Calculated properties

Within r²SCAN, VN in I4$_{1}$md is found to have a modulus of elasticity in shear of 290 GPa, an elastic modulus (E) of 685 GPa, a Poisson ratio (ν) of 0.18, a volumetric mass density of 6.36 g/cm3, a bulk modulus of elasticity of 356 GPa and a universal anisotropy factor A$_{U}$ of 0.07. As measured, VN (Fm-3m) has a Poisson's ratio of 0.256 (film, VRH average of measured elastic constants) and a bulk modulus of 267.7 GPa (film, from elastic constants measured by line-focus acoustic microscopy). As measured, VN (NaCl type, Fm-3m) has a shear modulus of 142 GPa. As measured, VN (cubic, Fm-3m) has a Young's modulus of 380 GPa (298 K). As measured, VN (face-centred cubic, Fm-3m) has a density of 6.13 g/cm³.

Within r²SCAN, La2MoO6 in I41/acd is found to have a modulus of elasticity in shear of 48.1 GPa, an elastic modulus (E) of 125 GPa, a Poisson ratio (ν) of 0.30, a volumetric mass density of 5.78 g/cm3, a bulk modulus of elasticity of 103 GPa and a universal anisotropy factor A$_{U}$ of 0.10.

Sc6MgZr in P4/mmm was studied in r²SCAN, where its zz component of the Mg electric-field-gradient tensor in its principal axis system equals 0.49 ×10²¹ V/m², its electric field gradient asymmetry η at the magnesium nucleus equals 0.00, its magnitude of e²qQ/h at the Mg site equals 2.37 MHz, its highest nuclear quadrupole resonance frequency of magnesium equals 0.711 MHz, its zz component of the Zr electric-field-gradient tensor in its principal axis system equals 1.63 ×10²¹ V/m² and its electric field gradient asymmetry η at the zirconium nucleus equals 0.00.

Within r²SCAN, Sr$_{2}$Pt$_{4}$InSn$_{3}$ in P$\bar{4}$m2 is found to have a PDOS(E$_{F}$) of strontium 4d orbitals per eV per atom of Sr of 0.49, a PDOS(E$_{F}$) of platinum 5d orbitals per eV per atom of Pt of 0.31, a PDOS(E$_{F}$) of indium 5s orbitals per eV per atom of In of 0.050, a PDOS(E$_{F}$) of indium 5p orbitals per eV per atom of In of 0.54, a PDOS(E$_{F}$) of tin 5s orbitals per eV per atom of Sn of 0.057 and a PDOS(E$_{F}$) of tin 5p orbitals per eV per atom of Sn of 0.53.

Within PBE0, a defect pair of interstitial Cu and a S-for-O substitution in monoclinic HfO$_{2}$ in P2$_{1}$/c (remark: S_O–Cu_i(+6) may not be converged; a level of S_O–Cu_i may be missing) is found to have a (6+/4+) charge transition level above the VBM of 1.41 eV.

Within r²SCAN, Mn2Pt9Bi in P4/mmm is found to have a product of resistivity and electron mean free path along the least favourable axis of 19.7 ×10⁻¹⁶ Ω m² and a transport spin polarization of 25 %.

Within r2SCAN+rVV10, Cmce CoGe2(110) on P63/mmc NbSe2(0001) is found to have a shortest nearest-neighbor distance across the interface of 2.29 Å and a work function difference (CoGe$_{2}$ minus NbSe$_{2}$) of -1.22 eV.

Ta3W in Immm was studied in the Boltzmann equation for a metal (on r2SCAN's electron-phonon coupling, with PBEsol's spin-orbit correction), where its electron λ$_{mfp}$ (300 K, r2SCAN, any SOC correction applied) equals 6.0 nm, its intrinsic (phonon-limited) resistivity ρ$_{e}$-ph at room temperature (r²SCAN plus SOC correction, if any) equals 13.13 μΩ cm, its r2SCAN resistivity of a square wire of width 8 nm at room temperature, including any spin-orbit correction equals 15.3 μΩ cm, its r2SCAN Drude scattering time τ of electrons at room temperature, including any SOC correction equals 8.8 fs, its ratio of the largest to the smallest principal resistivity equals 2.04 and its phonon-limited resistivity along the most conductive direction at room temperature equals 9.60 μΩ cm.

Within r²SCAN, CrAu$_{6}$Al$_{2}$ in Fmmm is found to have a number of 3d electrons per chromium atom in filled states of 5.0, an occupied Cr 3d band center relative to the Fermi level of -1.71 eV, a number of 5d electrons per gold atom in filled states of 9.7, an occupied Au 5d band center relative to the Fermi level of -5.08 eV, a number of 3p electrons per aluminum atom in filled states of 2.5 and an occupied Al 3p band center relative to the Fermi level of -4.62 eV.

Holes in LiSrAs in Pnma was studied in HSE06 with spin–orbit coupling, where its max. power factor/τ (T = 300 K) equals 4.1 ×10¹⁰ W/(m K² s), its max. power factor/τ (T = 600 K) equals 14 ×10¹⁰ W/(m K² s) and its max. power factor/τ (T = 900 K) equals 27 ×10¹⁰ W/(m K² s).

Within a hydrogen-like model (on r2SCAN's band mass), interstitial Li in CuHg$_{2}$AlS$_{4}$ in I$\bar{4}$ (remark: a hydrogen-like estimate) is found to have a donor depth below E$_{c}$ of 0.01 eV and a distance of the deepest charge transition level from the closer band edge of 0.01 eV.

Within r²SCAN, Co$_{2}$Pt in Cmcm is found to have a stiffness matrix element C$_{11}$ of 317 GPa, a stiffness matrix element C$_{12}$ of 198 GPa, a stiffness matrix element C$_{13}$ of 179 GPa, a stiffness matrix element C$_{22}$ of 340 GPa, a stiffness matrix element C$_{23}$ of 141 GPa and a stiffness matrix element C$_{33}$ of 390 GPa.

Within r²SCAN, YScSi$_{2}$ in Amm2 is found to have a reflectance (λ = 450 nm) of 44 %, a reflectance (λ = 550 nm) of 42 %, a reflectance (λ = 633 nm) of 41 % and a reflectance (λ = 650 nm) of 41 %.

The (001) surface of Hf2Ta2C3 in C2/m (5.3 Å film) was studied in GGA-PBEsol, where its specific surface energy equals 2.76 J/m2.

Hf$_{2}$Al in I4/mcm was studied in PBEsol with spin–orbit coupling, where its electron-phonon resistivity at 300 K equals 54.0 μΩ cm.

Within r2SCAN+rVV10 shifted to the HSE06 gap, K3Sr2US6 (potassium strontium uranium sulfide) in No. 12 is found to have an E$_{onset}$ (direct absorption, α = 1/μm) of 3.51 eV, a calculated absorption onset energy minus bandgap of 0.67 eV, an E$_{onset}$ (direct absorption, α = 10/μm) of 3.86 eV, a linear absorption coefficient (direct transitions, 589 nm) of 0.00 per μm and a limiting efficiency of a 0.5-micrometre-thick solar cell based on the direct absorption spectrum of 1.7 %.

Within r2SCAN+rVV10, Cd4Te3Se in Pmm2 (remark: without LO-TO splitting) is found to have a maximum zone-center phonon frequency (no LO-TO splitting) of 178 1/cm.

Within r2SCAN+rVV10, C8H7BF4O2Si in P-1 is found to have a ΔH$_{f}$ of -0.75 eV atom⁻¹.

Within HSE06, VO(AsO$_{4}$) in Pna2$_{1}$ is found to have a calculated energy gap of 3.31 eV.

Within r²SCAN, LiPbNpO$_{5}$ in C2/c is found to have a hole effective mass m$_{h}$* at 5° to the [10$\bar{1}$] axis of 1.5 mₑ, a hole mass along the b-axis of 6.8 mₑ and a hole effective mass m$_{h}$* at 3° to the [101] axis of 7.2 mₑ.

Within r2SCAN+U, BaFeF$_{4}$ in Cmc2$_{1}$ is found to have a ΔH$_{f}$ of -3.38 eV atom⁻¹.

Within r²SCAN, ScNi$_{9}$Al$_{2}$ in P4/mmm is found to have a m(Sc) of -0.08 μ_B and a m(Al) of -0.03 μ_B.

Within GGA-PBEsol, MgPb$_{2}$S$_{3}$ in P3m1 is found to have a ΔH$_{f}$ of -0.68 eV atom⁻¹.

Within r2SCAN+U, Mg$_{30}$CoTiO$_{32}$ in P4/mmm is found to have a number of 3d electrons per cobalt atom in filled states of 7.9, a mean energy of the filled cobalt 3d states measured from the valence band edge of -0.81 eV, a number of 3d electrons per titanium atom in filled states of 2.2, a mean energy of the filled titanium 3d states measured from the valence band edge of -3.93 eV, a number of 2p electrons per oxygen atom in filled states of 5.5 and a mean energy of the filled oxygen 2p states measured from the valence band edge of -5.11 eV.

Within r²SCAN, Sc$_{3}$FeGa$_{3}$Ge$_{2}$ in P$\bar{6}$2m is found to have a ΔH$_{f}$ of -0.63 eV atom⁻¹.

FeIr4In3 in P4/mmm (on the lattice of FeIr4Al3) was studied in r2SCAN+rVV10, where its electronic density of states near the Fermi level (within about 0.2 eV) equals 0.550 states/eV per atom, its spin polarisation in the vicinity of the Fermi level equals -50.95 % and its maximum local spin moment equals 3.291 μ_B.

a P$\bar{3}$m1 Ta$_{2}$C(0001)/P$\bar{3}$m1 HfS$_{2}$(0001) Schottky contact was studied in r2SCAN+rVV10 with HSE06 band edges (remark: this method failed a lab check: a barrier's change between two metals on one substrate), where its electron Schottky barrier equals 0.25 eV and its hole Schottky barrier equals 1.59 eV.

Within r²SCAN, AgCoS$_{2}$ in P6$_{3}$/mmc is found to have an average on-site force constant of Ag of 79 N/m, an average on-site force constant of Co of 286 N/m and an average on-site force constant of S of 200 N/m.

YScSn$_{6}$ in P4/mmm was studied in r²SCAN, where its electronic density of states near the Fermi level (within about 0.2 eV) equals 0.544 states/eV per atom.

Mg$_{5}$Zn$_{2}$Al in P6$_{3}$/mmc was studied in r²SCAN, where its zz component of the Zn electric-field-gradient tensor in its principal axis system equals -2.19 ×10²¹ V/m², its electric field gradient asymmetry η at the zinc nucleus equals 0.00, its magnitude of e²qQ/h at the Zn site equals 6.47 MHz, its highest nuclear quadrupole resonance frequency of zinc equals 1.94 MHz, its zz component of the Al electric-field-gradient tensor in its principal axis system equals -1.41 ×10²¹ V/m² and its electric field gradient asymmetry η at the aluminum nucleus equals 0.00.

VRh2Pt in P4/mmm was studied in r²SCAN, where its mean atomic volume equals 13.8 Å3/atom.

Within r²SCAN, LaIrGe in P63/mmc is found to have a product of resistivity and electron mean free path along the least favourable axis of 16.6 ×10⁻¹⁶ Ω m².